According to PBEsol, harmonic, D022-TiGa3 (I4/mmm) (element: Ga) has a ratio of upper to lower edge frequency of the lowest phonon band gap (PBEsol, 1 if no gap) of 1, a PBEsol zero-point energy of 31.9 meV per atom, a PBEsol vibrational entropy S_vib at 298 K of 129.2 J/(mol K), a vibrational heat capacity at 298 K from PBEsol harmonic phonon calculations of 93.6 J/(mol K), an average Ga vibrational frequency (PBEsol) of 151 cm-1 and a 1D u_rms (Ga, 298 K, PBEsol) of 0.085 Å.
According to PBEsol, harmonic, KBaAu₄ (P6/mmm, No. 191) has a ratio of upper to lower edge frequency of the lowest phonon band gap (PBEsol, 1 if no gap) of 1, a PBEsol zero-point energy of 14.6 meV per atom and a PBEsol vibrational entropy S_vib at 298 K of 314.4 J/(mol K).
At the PBEsol, harmonic, at constant volume level, NaZr2N3 (Immm) shows a vibrational heat capacity at 298 K from PBEsol harmonic phonon calculations of 117.0 J/(mol K).
At the r²SCAN, harmonic, at constant volume level, Mg₃W₂TeO₁₂ (P2/c, No. 13) (element: Te) shows a harmonic heat capacity CV at 298 K (r2SCAN) of 320 J/(mol K).
At the PBEsol, quasi-harmonic to first order, at constant pressure, with the electrons' part, if any level, Eu₃Rh₈B₆ (Fmmm, No. 69) shows an isobaric heat capacity Cp at 300 K (PBEsol) of 369 J/(mol K).
According to PBEsol, Li₈Te₃S (Pm-3m, No. 221) has an orientationally averaged electronic relative permittivity εr,∞ of 4.878, a mean coefficient of linear thermal expansion at T = 300 K of 25.10 10⁻⁶/K, a Grüneisen γ(300 K) of 1.263, a CP(T = 300 K) of 272.8 J/(mol K), an entropy at 298.15 K of 330.4 J/(mol K) and an isotropically averaged refractive index n(λ → ∞) of 2.209.
At the PBEsol level, alpha-Zr (P6₃/mmc, No. 194) shows a lowest zone-center optical phonon frequency (negative if imaginary) of 66.34 cm-1, a mean coefficient of linear thermal expansion at T = 300 K of 5.282 10⁻⁶/K, a Grüneisen γ(300 K) of 0.847, a CP(T = 300 K) of 25.00 J/(mol K) and an entropy at 298.15 K of 40.95 J/(mol K). In the lab, it shows a linear thermal expansion coefficient of 5.78 10⁻⁶/K (hcp), a Grüneisen parameter of 0.771, a heat capacity of 25.36 J/(mol K) (hexagonal) and a standard entropy of 9.2 cal/(mol K) (298 K).
At the PET-OMAD-S (machine-learned potential) level, Sc₃In (Pm-3m, No. 221) shows a lowest zone-center optical phonon frequency (negative if imaginary) of 144.8 cm-1, a mean coefficient of linear thermal expansion at T = 300 K of 21.20 10⁻⁶/K, a Grüneisen γ(300 K) of 2.081, a CP(T = 300 K) of 99.20 J/(mol K) and an entropy at 298.15 K of 140.68 J/(mol K).
According to PBEsol, quasi-harmonic to first order, at constant pressure, with the electrons' part, if any, Zr₅AgSn₃ (P6₃/mcm, No. 193) has an isobaric heat capacity Cp at 300 K (PBEsol) of 223.2 J/(mol K).
According to PBEsol, quasi-harmonic to first order, at constant pressure, KCu₄Se₄ (Cmmm, No. 65) has an isobaric heat capacity Cp at 300 K (PBEsol) of 223.2 J/(mol K).
According to a learned potential, harmonic, at constant volume, on a structure that the potential relaxed and DFT didn't, NaMg₄AlP₄ (C2/m, No. 12) has a lattice specific heat Cv at 298 K (harmonic phonons, ML potential) of 220 J/(mol K).
At the PET-OMAD-S (machine-learned potential) level, AlBAs2 (R3m) shows a lowest zone-center optical phonon frequency (negative if imaginary) of 82.14 cm-1, a mean coefficient of linear thermal expansion at T = 300 K of 4.894 10⁻⁶/K, a basal-plane linear expansion coefficient α⊥ at 300 K of 9.059 10⁻⁶/K, a linear thermal expansion coefficient parallel to the c axis at 300 K of -3.436 10⁻⁶/K, a Grüneisen γ(300 K) of 0.658 and a CP(T = 300 K) of 82.28 J/(mol K).
At the PBEsol level, GaBP₂ (P-4m2, No. 115) shows an entropy at 298.15 K of 73.60 J/(mol K).
At the PBEsol level, MgAgBi (F-43m) shows a mean coefficient of linear thermal expansion at T = 300 K of 16.77 10⁻⁶/K, a Grüneisen γ(300 K) of 1.808, a CP(T = 300 K) of 75.09 J/(mol K) and an entropy at 298.15 K of 130.32 J/(mol K).
At the self-consistent phonons (a learned potential corrected by r²SCAN, on DFT's structure as the potential relaxed it when warm) level, BaCu2Se2 (Pnma) (temperature: 300) shows a S_vib (300 K, SCPH, r2SCAN-corrected MLIP) of 210.5 J/(mol K), an onset temperature of phonon stability (SCPH, ML potential corrected to r²SCAN) of 0.0 K and an anharmonicity measure σ^A at 300 K without zero-point motion (SCPH, r2SCAN-corrected potential) of 0.37.
At the PBEsol level, fcc Ca (Fm-3m, No. 225) shows a mean coefficient of linear thermal expansion at T = 300 K of 20.00 10⁻⁶/K, a Grüneisen γ(300 K) of 1.050, a CP(T = 300 K) of 25.60 J/(mol K) and an entropy at 298.15 K of 42.30 J/(mol K). As measured, it has a linear thermal expansion coefficient of 21.6 10⁻⁶/K (fcc), a Grüneisen parameter of 1.2, a heat capacity of 25 J/(mol K) (fcc, 298 K) and a standard entropy of 9.95 cal/(mol K) (fcc).
At the PBEsol level, TaNbIr₆ (Fm-3m, No. 225) shows a mean coefficient of linear thermal expansion at T = 300 K of 5.846 10⁻⁶/K, a Grüneisen γ(300 K) of 2.279, a CP(T = 300 K) of 194.56 J/(mol K) and an entropy at 298.15 K of 268.80 J/(mol K).
At the PBEsol level, NaH (Fm-3m) (remark: doubtful) shows a mean coefficient of linear thermal expansion at T = 300 K of 34.75 10⁻⁶/K, a Grüneisen γ(300 K) of 1.221, a CP(T = 300 K) of 35.56 J/(mol K) and an entropy at 298.15 K of 37.98 J/(mol K). When it is measured, the linear thermal expansion coefficient is 64 10⁻⁶/K (295 K, quoted from Handbook of Physical Quantities), the heat capacity is 36.39 J/(mol K) (298 K) and the standard entropy is 40 J/(mol K) (cubic, 298 K).
According to PBEsol, quasi-harmonic to first order, at constant pressure, NaCl-type ZrAs has an isobaric heat capacity Cp at 300 K (PBEsol) of 48.6 J/(mol K).
At the PBEsol, harmonic, at constant volume level, RbAu₃Se₂ (P-3m1, No. 164) (element: Rb) shows a vibrational heat capacity at 298 K from PBEsol harmonic phonon calculations of 145.8 J/(mol K).
According to PBEsol, MgB2SnO6 (R-3) has a lowest zone-center optical phonon frequency (negative if imaginary) of 206.8 cm-1, a mean coefficient of linear thermal expansion at T = 300 K of 6.756 10⁻⁶/K, a Grüneisen γ(300 K) of 1.063, a CP(T = 300 K) of 156.6 J/(mol K) and an entropy at 298.15 K of 131.8 J/(mol K). In the lab, it shows a linear thermal expansion coefficient of 19 10⁻⁶/K (along c).
At the PET-OMAD-S (machine-learned potential) level, Sc₃GaN₄ (I4/mmm, No. 139) shows an entropy at 298.15 K of 140.80 J/(mol K).
According to PBEsol, harmonic, at constant volume, Be₄Al₃B₄ (I4/mmm, No. 139) has a vibrational heat capacity at 298 K from PBEsol harmonic phonon calculations of 183 J/(mol K).
At the PBEsol, harmonic level, Mo₃Al₂Si₄ (C222, No. 21) shows a ratio of upper to lower edge frequency of the lowest phonon band gap (PBEsol, 1 if no gap) of 1, a PBEsol zero-point energy of 51.9 meV per atom, a PBEsol vibrational entropy S_vib at 298 K of 188.1 J/(mol K) and a vibrational heat capacity at 298 K from PBEsol harmonic phonon calculations of 191.7 J/(mol K).
At the PET-OMAD, harmonic, at constant volume, on a structure that the potential relaxed and DFT didn't level, SrCdSbH (P-3m1, No. 164) (element: Sr) shows a lattice specific heat Cv at 298 K (harmonic phonons, ML potential) of 82.8 J/(mol K).
According to r²SCAN+rVV10, harmonic, ZnAl₂GeN₄ (Pmn2₁, No. 31) (element: Ge) has a ratio of the frequencies just above and just below the lowest phonon gap in r2SCAN (1 for a gapless spectrum) of 1.06, a vibrational zero-point energy at the r²SCAN level of 88.5 meV per atom, a harmonic vibrational entropy at 298 K from r2SCAN of 106.4 J/(mol K), a mean vibration frequency of germanium atoms with the r²SCAN meta-GGA of 287 cm-1, a germanium mean force constant ⟨F⟩ calculated with r2SCAN of 469 N/m and a one-dimensional root-mean-square displacement of germanium at 0 K from r2SCAN of 0.0323 Å.
At the PET-OMAD-S (machine-learned potential) level, B1 LuN shows a mean coefficient of linear thermal expansion at T = 300 K of 19.49 10⁻⁶/K, a Grüneisen γ(300 K) of 3.316, a CP(T = 300 K) of 43.86 J/(mol K) and an entropy at 298.15 K of 49.18 J/(mol K).
At the PBEsol level, NaCl-type BaS shows a mean coefficient of linear thermal expansion at T = 300 K of 12.90 10⁻⁶/K, a Grüneisen γ(300 K) of 1.442, a CP(T = 300 K) of 48.86 J/(mol K) and an entropy at 298.15 K of 78.66 J/(mol K). Measurements on it find a linear thermal expansion coefficient of 12 10⁻⁶/K (cubic, 298 to 1273 K), a heat capacity of 49.4 J/(mol K) (298.15 K, evaluated compilation) and a standard entropy of 78.2 J/(mol K) (298.15 K, evaluated compilation).
According to PBEsol+DMFT at 600 K, 4H-BaRhO₃ (double counting: following, kelvin: 600) has a relative DMFT spectral weight of the magnetic ions at the poorer gap edge (taken as 0 for no gap or a gap set by a wide band) of 0.0 % and an electronic heat capacity coefficient by DMFT of 22.0 mJ/(mol K²).
According to PET-OMAD-S (machine-learned potential), L10 AuCu (P4/mmm, No. 123) has a lowest zone-center optical phonon frequency (negative if imaginary) of 145.4 cm-1, a mean coefficient of linear thermal expansion at T = 300 K of 16.97 10⁻⁶/K, a Grüneisen γ(300 K) of 2.774, a CP(T = 300 K) of 50.32 J/(mol K) and an entropy at 298.15 K of 81.38 J/(mol K). As measured, Cu0.5Au0.5 (alloy, Fm-3m) has a heat capacity of 24.66 J/(mol K) (298.15 K, isothermal calorimetry) and a standard entropy of 41.36 J/(mol K) (298.15 K, calorimetry 20-298 K). As measured, AuCu (ordered, face-centred tetragonal, P4/mmm) has a linear thermal expansion coefficient of 13.3 10⁻⁶/K (293 K).
At the PBEsol, quasi-harmonic to first order, at constant pressure, with the electrons' part, if any level, CsCuS (Cmcm, No. 63) shows an isobaric heat capacity Cp at 300 K (PBEsol) of 72.6 J/(mol K).
According to harmonic phonons (r²SCAN+U, with PBEsol+U's Born charges), RbCoO₂ (I-42d, No. 122) has a zero-point vibrational energy (ZPVE) calculated with r2SCAN+U of 47.9 meV per atom, a vibrational entropy at 298 K (r2SCAN+U) of 117.6 J/(mol K) and a phonon heat capacity at 298 K in the harmonic approximation (r2SCAN+U) of 84.4 J/(mol K).